Calculated properties

Cs3N2Br9 [Imm2]; DFT-r2SCAN; total magnetic moment per atom 0.00 μB per atom
lucabindiite (KAs4O6Cl); r2SCAN+rVV10; total magnetic moment per atom 0.00 μB per atom
SnIr2RhB [P4/mbm]; DFT-r2SCAN; calculated density 14.36 g cm⁻³; E_coh 6.02 eV atom⁻¹; density of states at the Fermi level 0.356 per eV per atom
ordered AlAs0.5Sb0.5 [P-4m2]; DFT-PBEsol; computed band gap 0.64 eV
L12 SnPt3; DFT-PBE; enthalpy of formation -0.38 eV atom⁻¹; vs experiment: formation enthalpy = -200 kJ/mol, or -0.52 eV per atom (at 298 K, by direct calorimetry)
CrCs2O4 [C2/m]; DFT-r2SCAN; computed lowest direct bandgap 3.47 eV
Li2Ca4Te5 [Imm2]; DFT-PBE; computed band gap 1.71 eV
VSbO4 [Cmmm]; DFT-r2SCAN; computed lowest direct bandgap 0.91 eV